{"formula": "Rb2RaCd2O4", "sg": "C2/m", "xc": "r2SCAN", "volume [Å³ per atom]": 22}
{"formula": "Ca3Mn2Ge3O12", "sg": "I41/a", "measured": "volume 11.68 Å³/atom (diffraction)", "xc": "r²SCAN+U", "volume [Å³ per atom]": 12}
{"formula": "C4H8N2O", "sg": "P21/c", "measured": "volume 8.39 Å³/atom (298 K, diffraction)", "xc": "r²SCAN+rVV10", "volume [Å³ per atom]": 8}
{"formula": "Rb2CdPaSe4", "sg": "P2/m", "xc": "r²SCAN+rVV10", "volume [Å³ per atom]": 30}
{"formula": "AgMoO(PO4)", "sg": "C2/c", "xc": "r²SCAN+U", "volume [Å³ per atom]": 12}
{"formula": "ordered Ti0.75Hf0.25", "sg": "Amm2", "xc": "OFR2", "volume [Å³ per atom]": 18}
{"formula": "C10H24GaN3", "sg": "P-1", "xc": "r²SCAN+rVV10", "volume [Å³ per atom]": 8}
{"formula": "CaCoNiGe2", "sg": "I-4m2", "xc": "r2SCAN", "volume [Å³ per atom]": 16}
{"formula": "ScSn3", "sg": "Cmcm", "xc": "r2SCAN", "volume [Å³ per atom]": 25}
{"formula": "Ge2Bi2S5", "sg": "P-3m1", "case": "(0001)-plane biaxial strain: +2.4%", "xc": "LDA", "volume [Å³ per atom]": 22}
{"formula": "Ni2Rh9Ir", "sg": "P4/mmm", "xc": "r2SCAN", "volume [Å³ per atom]": 13}
{"formula": "KSnSb", "sg": "P63mc", "measured": "volume 35.89 Å³/atom (diffraction)", "xc": "HSE06", "volume [Å³ per atom]": 37}